1. HfMnRhGe in F-43m: PBEsol ΔEf -0.52 eV/atom
2. Pd₂PtAg₂Au₂ in C2/m: r2SCAN ΔEf -0.07 eV/atom
3. PdPt₈In₂ in Immm: r2SCAN ΔEf -0.27 eV/atom
4. Ru₂RhCo₄Ni in P4/mmm: PBEsol ΔEf 0.13 eV/atom
5. NaZnSnSb in P2₁: r2SCAN ΔEf -0.24 eV/atom
6. W₆MoCr in Cmmm: r2SCAN ΔEf 0.07 eV/atom
7. Tl₃Ca₂UTe₆ in C2/m: r²SCAN+rVV10 ΔEf -1.03 eV/atom
8. NaLa₂BiO₆ in P2₁/c: r2SCAN ΔEf -2.54 eV/atom
9. RbK2O(NO2) in I4cm: r2SCAN ΔEf -1.05 eV/atom
10. AgCu2Al in P-6m2: PET-OMAD-S (machine-learned potential) ΔEf -0.03 eV/atom
11. AcThTe₆ in Amm2: r²SCAN+rVV10 ΔEf -1.20 eV/atom
12. AgZn in Cmmm: r2SCAN ΔEf -0.03 eV/atom [expt.: AgZn (Pm-3m): formation enthalpy -13 kJ/mol]
13. Na₂HgGaF₈ in Cmmm: r2SCAN ΔEf -2.41 eV/atom
14. Ta₂BeP in P2₁/m: r2SCAN ΔEf -0.71 eV/atom
15. LaInCaTe₃ in Cmcm: PET-OMat-S (machine-learned potential) ΔEf -1.08 eV/atom
16. InGa3P2Sb2 in R3m: LDA ΔEf -0.15 eV/atom
17. NdIrSi in P213: r2SCAN ΔEf -1.06 eV/atom
18. Ti₃W₂NiCu₃ in I4mm: r2SCAN ΔEf -0.17 eV/atom
19. MgZrPdAg in F4̄3m: SevenNet-0 (machine-learned potential) ΔEf -0.39 eV/atom
20. Zr2AuIn3 in R-3m: PET-OMat-S (machine-learned potential) ΔEf -0.24 eV/atom
21. BaSr₂Ca₃Mg₆ in C2/m: TM ΔEf -0.04 eV/atom
22. Ca1.25Sr3.75Si3 in I4/mcm, random alloy: r2SCAN ΔEf -0.49 eV/atom
23. Rb₂AgAuH₆ in I4/mmm: LAK (remark: doubtful: it includes the strain energy of another functional's geometry) ΔEf -0.23 eV/atom
24. Ca₅LaMg₆ in Immm: r2SCAN ΔEf -0.09 eV/atom